Calculated properties

Ti5Cu3Pt2 (P3m1) by PET-OMat-S (machine-learned potential) → average volume per atom 15.2 Å^3/atom
Ti3Cu4 (No. 139), -1.2% equibiaxial strain in (001) by PBEsol → average volume per atom 13.3 Å^3/atom; vs measured: unstrained Ti3Cu4 (I4/mmm): volume 13.86 Å³/atom (diffraction)
EuNi2Sb2 (No. 139) by SevenNet-l3i5 (machine-learned potential) → average volume per atom 20.8 Å^3/atom
SrCaPdNiAs4 (No. 1) by r2SCAN → average volume per atom 20.5 Å^3/atom
ordered TiS1.5Se0.25Te0.25 (No. 156) by r²SCAN+rVV10 → average volume per atom 20.6 Å^3/atom
La2AgZn3 (Cm) by HSE06 → average volume per atom 23.4 Å^3/atom
TlUVO6 (No. 5) by r2SCAN → average volume per atom 18.5 Å^3/atom
IrCoAl2 (No. 225) by MACE-MPA-0 (machine-learned potential) → average volume per atom 12.8 Å^3/atom